Calculated properties

We ran GGA-PBE on TmCo2Ir2B4 (#77) and found that its density is 11.65 g/cm³, its E_compound − E_competing phases is 18 meV per atom and its electronic density of states at the Fermi level N(E_F) is 0.32 per eV per atom.
In the lab, CdTe (F-43m) shows a linear thermal expansion coefficient of 5.1 10⁻⁶/K (zincblende, 300 K). We ran GGA-PBEsol on cubic CdTe (remark: doubtful) and found that its average linear CTE at 300 K is 5.016 ×10⁻⁶ K⁻¹.
When PdAg5CdIn (#123) is calculated with PBEsol, at 300 K with vibrations, the V(300 K) from PBEsol including phonons is 17.38 Å^3/atom.
We ran r2SCAN (on a learned potential's structures, which DFT didn't relax again where its forces were small, with any size correction from that potential's own relaxations) on NaAgF2 (#227) (ion: Na, by: vacancy, directions: 1) and found that its Na vacancy migration barrier is 0.64 eV.
Experimentally, PtI2 (phase not stated) has a formation enthalpy of -16.7 kJ/mol, or -0.0577 eV/atom (298 K). When β-PtI2 is calculated with r2SCAN+D4, the formation energy per atom is -0.2 eV per atom.
When MnTcO3 (#148) is calculated with r2SCAN with spin-orbit coupling in second variation, the r2SCAN orbital moment on the atom with the largest magnetic moment is 0.002 μB.
We ran GGA-PBEsol on NiCuAl2 (#123) (on the lattice of PtCuAl2) (remark: without LO-TO splitting) and found that its highest optical phonon frequency at Γ is 298 1/cm.
We ran r²SCAN on Pb7Th3Si6O25 (#143) and found that its theoretical lowest direct bandgap is 3.31 eV.
When Rh2PtGa (#140) is calculated with r²SCAN, the density is 13.74 g/cm³, the E_compound − E_competing phases is 24 meV per atom, the energy of cohesion is 5.24 eV per atom and the electronic density of states at the Fermi level N(E_F) is 0.84 per eV per atom.
We ran GGA-PBEsol on KLiTe (#129) and found that its formation energy per atom is -1.1 eV per atom.
In experiments on Nd2O2(CO3) (P63/mmc), the density is 5890 kg/m³, or 5.89 g/cm³. We ran r²SCAN on Nd2O2(CO3) (#63) and found that its density is 5.82 g/cm³ and its E_compound − E_competing phases is -54 meV per atom.
We ran HSE on Pb2LuSbO6 (#225) and found that its theoretical lowest direct bandgap is 3.71 eV.
When tetragonal rutile SnO2 (at 1.5 GPa) is calculated with PET-OMAD-S (machine-learned potential), the min. optical phonon freq. at Γ (imag. as negative) is 44.74 1/cm.
When MgZnSiO4 (#74) (-1.2% uniaxial strain along [001]) is calculated with GGA-PBEsol, the strain-induced change in total energy is 1.033 meV per atom and the axial stress under uniaxial loading (tensile positive) is -2.725 GPa.
When Na2TlTaSe4 (I-42m) is calculated with r2SCAN+rVV10, the density is 5.72 g/cm³ and the energy of cohesion is 3.96 eV per atom.
We ran r2SCAN+rVV10 on Cs3Ga3As4O12 (#215) and found that its density is 3.72 g/cm³, its E_compound − E_competing phases is 15 meV per atom and its energy of cohesion is 4.43 eV per atom.
As measured, unstrained SrO (Fm-3m) has a volume of 17.18 Å³/atom (diffraction). When rock-salt SrO (#225) (+1.5% biaxial strain in the (001) plane) is calculated with GGA-PBEsol, the atomic volume is 17 Å^3/atom.
When OsVO4 (#109) is calculated with r²SCAN, the net magnetic moment μ is 0.0 μB per atom.
When BiBrCl2 (#14) is calculated with r2SCAN+D4, the density is 5.31 g/cm³ and the E_compound − E_competing phases is 11 meV per atom.
Experimentally, U(BO3)2 (C2/c) has a formation enthalpy of -2543 kJ/mol (298.15 K, reaction calorimetry). When U(BO3)2 (#164) is calculated with r2SCAN+rVV10, the formation energy per atom is -2.7 eV per atom.
When P on S's site in Tl3AsS4 (Pnma) is calculated with r2SCAN+rVV10, the width of the acceptor-related luminescence band at room temperature is 0.35 eV and the Huang–Rhys parameter S of the defect center is 13.7.
When Ba2LaTaO6 (#148) is calculated with HSE, the theoretical E_g is 5.2 eV.
We ran BLYP on half-Heusler YNiBi (F-43m) and found that its Hill-averaged shear modulus G_H is 42.72 GPa, its Young's modulus E in the Hill approximation is 108.5 GPa, its elastic stiffness c11 is 153.0 GPa, its elastic stiffness c12 is 41.55 GPa and its elastic stiffness c44 is 35.73 GPa.
When Ra2FeRuO6 (P-6m2) (double counting: following, kelvin: 600) is calculated with PBEsol+DMFT at 600 K, paramagnetic, the paramagnetic DFT+DMFT gap is 0.6 eV, the maximum persistent local magnetic moment along one axis in the paramagnetic state (DMFT) is 4.6 μB and the maximum DMFT instantaneous local moment √⟨m_z²⟩ is 4.66 μB.